Calculated properties

Task: estimate the r²SCAN+rVV10 result for Ba5As3 [P63/mcm] (remark: has imaginary modes; without LO-TO splitting).
Answer: ω_max(Γ) 145 cm^-1

Q: What does DFT-HSE06 give for InAl3P2Sb2 [Cm] ((001) plane strained biaxially by +2%) (remark: without LO-TO splitting)?
A: The ω_max(Γ) is 411 cm^-1.

Task: estimate the Stillinger-Weber (force field) result for Cd4HgS5 [R3m] (at 8 gigapascals) (remark: without LO-TO splitting).
Answer: ω_max(Γ) 418 cm^-1

Task: estimate the DFT-r2SCAN result for TaIr2Ni [P4/mmm] (remark: without LO-TO splitting).
Answer: ω_max(Γ) 219 cm^-1

Task: estimate the DFT (LDA) result for WOCl4 [I4] (remark: without LO-TO splitting).
Answer: ω_max(Γ) 757 cm^-1

Task: estimate the HSE06+D3 result for AgNCO [P2_1/m] ((001) plane strained biaxially by +2%) (remark: without LO-TO splitting).
Answer: ω_max(Γ) 2297 cm^-1
In the lab, unstrained AgNCO (P21/m) shows a highest zone-centre phonon of 2152 cm⁻¹ (powder, FT-IR absorption).

Q: What does DFT-r2SCAN give for ZnGa2Se3S [P1] (remark: without LO-TO splitting)?
A: The ω_max(Γ) is 335 cm^-1.

Task: estimate the DFT-r2SCAN result for Heusler Ni2NbGa [Fm-3m] (remark: without LO-TO splitting).
Answer: ω_max(Γ) 204 cm^-1

Task: estimate the DFT-PBEsol result for Mg2ScNbO6 [Fm-3m] (remark: without LO-TO splitting).
Answer: ω_max(Γ) 926 cm^-1

Task: estimate the r²SCAN+D3(BJ) result for SnBr3 [C2/m] (remark: without LO-TO splitting).
Answer: ω_max(Γ) 265 cm^-1

Task: estimate the DFT-r2SCAN result for Cd4MnSe2Te3 [Imm2] (remark: not the ground state; without LO-TO splitting).
Answer: ω_max(Γ) 198 cm^-1

Q: What does SevenNet-0+D3(BJ) (machine-learned potential) give for ZnCdH4F8 [F222] (remark: without LO-TO splitting)?
A: The ω_max(Γ) is 1606 cm^-1.